First-principles data

Al2MnO5 (Cmcm); a learned potential, quasi-harmonic to first order, at constant pressure, without any electrons' part, on a structure that the potential relaxed and DFT didn't; Cp at 300 K (MLIP): 134.4 J/(mol K)
LiTi2N3 (Immm); a learned potential, quasi-harmonic to first order, at constant pressure, on a structure that the potential relaxed and DFT didn't; Cp at 300 K (MLIP): 110.4 J/(mol K)
C40 VSi2 (P6422); a learned potential, quasi-harmonic to first order, at constant pressure, without any electrons' part, on a structure that the potential relaxed and DFT didn't; Cp at 300 K (MLIP): 63.3 J/(mol K) [lab value: heat capacity = 63.45 J/(mol K) (298.15 K)]
Y8CP6 (Fm-3m); a learned potential, quasi-harmonic to first order, at constant pressure, on a structure that the potential relaxed and DFT didn't; Cp at 300 K (MLIP): 340 J/(mol K)
BN (Imm2); a learned potential, quasi-harmonic to first order, at constant pressure, on a structure that the potential relaxed and DFT didn't; Cp at 300 K (MLIP): 18.8 J/(mol K) [lab value: BN (phase not stated): heat capacity = 4.783 cal/(mol K) (298.15 K)]
Al6Ga6NiLa4 (Im-3m); a learned potential, quasi-harmonic to first order, at constant pressure, on a structure that the potential relaxed and DFT didn't; Cp at 300 K (MLIP): 410 J/(mol K)
Sn3Cu10 (P63/m); a learned potential, quasi-harmonic to first order, at constant pressure, without any electrons' part, on a structure that the potential relaxed and DFT didn't; Cp at 300 K (MLIP): 324 J/(mol K)
B19 IrW; a learned potential, quasi-harmonic to first order, at constant pressure, without any electrons' part, on a structure that the potential relaxed and DFT didn't; Cp at 300 K (MLIP): 48.2 J/(mol K)
PtAu7 (Fm-3m); a learned potential, quasi-harmonic to first order, at constant pressure, without any electrons' part, on a structure that the potential relaxed and DFT didn't; Cp at 300 K (MLIP): 200.8 J/(mol K)
Ga12PtCa4 (Im-3m); a learned potential, quasi-harmonic to first order, at constant pressure, on a structure that the potential relaxed and DFT didn't; Cp at 300 K (MLIP): 422 J/(mol K)
AlYO3 (Pnma); a learned potential, quasi-harmonic to first order, at constant pressure, on a structure that the potential relaxed and DFT didn't; Cp at 300 K (MLIP): 90.5 J/(mol K) [lab value: heat capacity = 91.3 J/(mol K) (298 K, quoted from Aggarwal et al.)]
La3Te4 (I-43d); a learned potential, quasi-harmonic to first order, at constant pressure, on a structure that the potential relaxed and DFT didn't; Cp at 300 K (MLIP): 175.7 J/(mol K)
VSrCs2F6 (Fm-3m); a learned potential, quasi-harmonic to first order, at constant pressure, on a structure that the potential relaxed and DFT didn't; Cp at 300 K (MLIP): 231 J/(mol K)
Au5Pd3 (P-6m2); a learned potential, quasi-harmonic to first order, at constant pressure, on a structure that the potential relaxed and DFT didn't; Cp at 300 K (MLIP): 199.2 J/(mol K)
α-B2O3 (P3121); a learned potential, quasi-harmonic to first order, at constant pressure, on a structure that the potential relaxed and DFT didn't; Cp at 300 K (MLIP): 62.0 J/(mol K) [lab value: heat capacity = 62.93 J/(mol K) (α (hexagonal), single crystal)]
Al6Ta7Ti2 (Cmmm); a learned potential, quasi-harmonic to first order, at constant pressure, without any electrons' part, on a structure that the potential relaxed and DFT didn't; Cp at 300 K (MLIP): 348 J/(mol K)
NbFeMn2O6 (R3); a learned potential, quasi-harmonic to first order, at constant pressure, without any electrons' part, on a structure that the potential relaxed and DFT didn't; Cp at 300 K (MLIP): 198 J/(mol K)
Al2MnTe4 (I-4); a learned potential, quasi-harmonic to first order, at constant pressure, without any electrons' part, on a structure that the potential relaxed and DFT didn't; Cp at 300 K (MLIP): 163.8 J/(mol K)
monoclinic K2TeBr6 (P21/c); a learned potential, quasi-harmonic to first order, at constant pressure, without any electrons' part, on a structure that the potential relaxed and DFT didn't; Cp at 300 K (MLIP): 230.4 J/(mol K)
PON (P41); a learned potential, quasi-harmonic to first order, at constant pressure, without any electrons' part, on a structure that the potential relaxed and DFT didn't; Cp at 300 K (MLIP): 41.1 J/(mol K)
Al38MgSiSb40 (P-42m); a learned potential, quasi-harmonic to first order, at constant pressure, without any electrons' part, on a structure that the potential relaxed and DFT didn't; Cp at 300 K (MLIP): 1816 J/(mol K)
TaZr2B6 (P6/mmm); a learned potential, quasi-harmonic to first order, at constant pressure, without any electrons' part, on a structure that the potential relaxed and DFT didn't; Cp at 300 K (MLIP): 145.8 J/(mol K)
Sc2TiB4N (R-3m); a learned potential, quasi-harmonic to first order, at constant pressure, without any electrons' part, on a structure that the potential relaxed and DFT didn't; Cp at 300 K (MLIP): 130.4 J/(mol K)
La2InGa2 (Cmmm); a learned potential, quasi-harmonic to first order, at constant pressure, without any electrons' part, on a structure that the potential relaxed and DFT didn't; Cp at 300 K (MLIP): 123.5 J/(mol K)